{"formula": "CoNiCu3Al5", "sg": "P4mm", "case": "(110) surface, 8.2 Å film", "xc": "HSEsol", "calculated band gap [eV]": 0.0}
{"formula": "MgNb2O6", "sg": "Pbcn", "xc": "HSE06 hybrid DFT", "calculated band gap [eV]": 5.2, "measured": "optical gap = 4.2 eV (single crystal, 15 K, optical absorption edge)"}